Calculated properties

TlNi2IrO6 (R3)
functional: HSE06 hybrid DFT
theoretical band gap in one spin channel: 2.32 eV

SrAg4Sb2 (R-3m)
functional: HSE06 + SOC
intrinsic Seebeck coefficient at 600 K with DOS scattering: -1 μV/K
intrinsic Seebeck coefficient at 900 K with DOS scattering: 0 μV/K

trigonal NiMn(SeO4)2 (P-3m1, #164), (0001) slab, terminated by O over a half layer of Mn and Se
functional: r2SCAN+U
E_surf: 0.5 J/m2

hexagonal CeCuSn (P6_3mc, #186)
functional: HSE06 hybrid DFT
theoretical E_gap: 0.0 eV

tetragonal perovskite TiSnO3, (110) slab, terminated by a half layer of O over TiSnO, from the bulk band edges
functional: r2SCAN meta-GGA
surface IP: 5.6 eV

rhombohedral NaGdSe2 (R-3m, #166)
functional: r2SCAN50
largest on-site spin moment: 7.060 μ_B

tetragonal Rb2Sc2Bi2S (I4/mmm, #139)
functional: r2SCAN+rVV10
absorptive part of the interband relative permittivity at 3 eV: 7.8
absorptive part of the interband relative permittivity at 5 eV: 4.8

tetragonal YCo2P2 (I4/mmm, #139)
functional: r2SCAN meta-GGA
magnetic moment: 0.0 μB per atom

monoclinic Ba2GeF8 (C2/m, #12)
functional: r2SCAN meta-GGA
theoretical min. direct gap: 7.10 eV

rhombohedral K3Np3SnSe8 (R-3m, #166)
functional: r2SCAN+rVV10
minimum Sn–Se interatomic distance: 2.85 angstrom
minimum Np–Se interatomic distance: 2.90 angstrom
minimum K–Se interatomic distance: 3.28 angstrom

Ca2Ag4InAl3 (P-4m2)
functional: r2SCAN meta-GGA
cell volume per atom: 22 Å³/atom

monoclinic ZrTi4Rh (C2/m, #12)
functional: r2SCAN meta-GGA
remark: The state that began with all its spins parallel has lost its moments, and lies 2.2 meV per spin above this order in r2SCAN, which is far less than parallel spins do in the model. So its spins don't follow the model, and none of these values can be relied on
antiferromagnetic-to-paramagnetic transition temperature: 55 K
mean-field ordering temperature: 79 K
Weiss constant θ: -43 K
magnon bandwidth W: 152 meV
spin-wave velocity vsw (maximum): 41 km/s
spin-wave velocity along the slowest direction: 22 km/s

orthorhombic Zn2PtO4 (Imma, #74), at 600 K
functional: r2SCAN meta-GGA
median MFP of heat-carrying phonons: 60 nm
median group velocity vg of the heat carriers: 2.8 km/s
median τph (heat carriers): 19 ps

anatase titanium dioxide, Mg replacing Ti (Mg_Ti)
functional: HSE06 hybrid DFT
remark: shallow levels aren't counted
minimum stable charge: -2 e

trigonal CaMg2P2 (P-3m1, #164), electrons as charge carriers
functional: r2SCAN + SOC
largest ratio of power factor to scattering time at room temperature: 19 ×10¹⁰ W/(m K² s)
largest ratio of power factor to scattering time at 600 K: 48 ×10¹⁰ W/(m K² s)
largest ratio of power factor to scattering time at 900 K: 79 ×10¹⁰ W/(m K² s)

MgS (P63mc), at 600 K
functional: r2SCAN meta-GGA
3rd-order/2nd-order force ratio in percent for thermal displacements with classical statistics: 30
4ph percentage of the scattering rate of heat-carrying modes: 21
off-diagonal contribution to lattice thermal conductivity in percent: 4

Nb3Rh3Ir2 (Pmmm)
functional: r2SCAN meta-GGA
minimum Nb–Rh interatomic distance: 2.71 angstrom
minimum Nb–Ir interatomic distance: 2.75 angstrom

monoclinic NiFeSe4 (C2/m, #12)
functional: r2SCAN+rVV10
⟨V_Bader⟩(Ni): 10.4 Å^3
⟨V_Bader⟩(Fe): 10.1 Å^3
⟨V_Bader⟩(Se): 22.8 Å^3

a-SiO1.71N0.19/4H-SiC
functional: r2SCAN meta-GGA
remark: a learned potential made the glass
dielectric film density: 2.292 g/cm3
electronic dielectric constant of the gate insulator: 2.270

Ti4Mn3Fe (I4/mmm), I4/mmm order with 50% unlike pairs
functional: MACE-MPA-0 (machine-learned potential)
cell volume per atom: 13 Å³/atom

rhombohedral NaInS2 (R-3m, #166)
functional: r2SCAN meta-GGA
highest phonon frequency ω_max: 316 cm^-1
ωLO,max at Γ: 316 cm^-1
phonon band center: 179 cm^-1
Debye temperature from the mean phonon frequency: 343 K
maximum phonon gap width Δω_max: 0 cm^-1
vibrational energy at 0 K: 33.2 meV per atom

γ′-Cu3Al
functional: r2SCAN meta-GGA
SC transition temperature (mu star = 0.10): 0.00 K
SC transition temperature (mu star = 0.16): 0.00 K

β-gallium oxide, Zr–F defect pair (Zr_Ga–F_O)
functional: r2SCAN meta-GGA
remark: F_O–Zr_Ga(0) has rearranged away from the named sites; at or just beyond a band edge in HSE06
(2+/0) CTL above the VBM: 3.28 eV

rhombohedral ordered Si0.5Ge0.5 (R-3m, #166), +3% biaxial strain in the (11-20) plane, other dimensions held
functional: Tersoff (force field)
remark: without LO-TO splitting
maximum zone-center phonon frequency (no LO-TO splitting): 475 cm^-1
experimental value: Si0.5Ge0.5 (diamond-type random alloy, Fd-3m): highest zone-centre phonon = 490 cm⁻¹ (film, 300 K, Raman scattering)

YIr2B2C (I4/mmm)
functional: r2SCAN, from the Fermi surface
average Drude plasma frequency: 5.16 eV

tetragonal Sc2MgAg (P4/mmm, #123)
functional: r2SCAN meta-GGA
minimum Sc–Ag interatomic distance: 3.02 angstrom
minimum Sc–Mg interatomic distance: 3.02 angstrom

orthorhombic Cs(NH3)NH2 (Pnma, #62)
functional: r2SCAN meta-GGA
energy above the convex hull: 0.0 meV per atom
E_coh: 3.13 eV/atom
crystal density: 2.91 g/cm3

Ba2Sr4Bi3F2 (I4/mmm)
functional: r2SCAN+rVV10
resistivity × MFP, worst axis: 570 ×10⁻¹⁶ Ω m²
spin polarisation of the current: 24 %

Fe4O5 (Cmcm)
functional: r2SCAN+U and HSE06
frequency of the highest polar LO mode: 627 cm^-1

orthorhombic Ca5Ga2Sb6 (Pbam, #55), Ge replacing Sb (Ge_Sb), site 4h at 0.02 0.4 0.5, in the growth that favours it most
functional: r2SCAN+rVV10 with HSE06 band edges
remark: further charges may be stable
energy of formation for net charge +1 with the electron chemical potential at the VBM: 0.44 eV
energy of formation for net charge 0 with the electron chemical potential at the VBM: 0.29 eV
energy of formation for net charge -1 with the electron chemical potential at the VBM: 0.45 eV

orthorhombic CsRbLi4BiSb (Pmm2, #25), at 8 GPa
functional: PET-OMat-S (machine-learned potential)
minimum optical phonon frequency ω_min at the Γ point (imaginary modes negative): 52.31 cm^-1

monoclinic Ag8In2Ga (C2/m, #12)
functional: r2SCAN meta-GGA
Ga NQCC (absolute value): 3.09 MHz
Ga NQR frequency ν_NQR (highest line): 1.56 MHz